First-principles data

crystal & symmetry & expt. & theory & remark & E_form [eV/atom] \\
\hline
La₁₀Si₈O₃ & P6/mmm, hexagonal & - & r²SCAN & - & -1.49 \\
Ca₈P₅ & Amm2, orthorhombic & - & r2SCAN+rVV10 & - & -1.27 \\
Ca₃Ir₈B₆ & Fmmm, orthorhombic & - & r²SCAN & - & -0.70 \\
YOF & P6₃/mmc, hexagonal & YOF (R-3m): formation enthalpy -1235 kJ/mol (powder, 298 K, oxide melt drop solution calorimetry) & HSE & - & -3.85 \\
Ta₃V₈Ir & R3m, rhombohedral & - & r²SCAN & - & -0.19 \\
Ga₂GeSe & I4̄2d, tetragonal & - & r²SCAN & - & -0.35 \\
Sr₄CaO₅ & I4/m, tetragonal & - & LAK & doubtful: it includes the strain energy of another functional's geometry & -3.05 \\
Cs₂Li₂PaTe₄ & C2/m, monoclinic & - & r2SCAN+rVV10 & - & -1.29 \\
Zr2MoSi6 & C222 & - & r2SCAN+rVV10 & doubtful: it includes the strain energy of another functional's geometry & -0.48 \\
TlTaS3 & Pnma & - & r2SCAN, corrected for spin-orbit coupling & - & -0.93 \\
NbCr₂B₄ & Immm, orthorhombic & - & RPA@r2SCAN & - & -0.56 \\
BaPt(PO₄)₂ & C2/m, monoclinic & - & r2SCAN+rVV10 & - & -2.26 \\
LaIr₃ & R3̄m, rhombohedral & - & r²SCAN & - & -0.58 \\
NaScZrO₄ & Pmc2₁, orthorhombic & - & r²SCAN & - & -3.37 \\
Li₄RhH₄ & I4/m, tetragonal & - & r²SCAN & - & -0.46 \\
CeTe3 & Cmcm & - & HSE06+D3 & - & -1.24 \\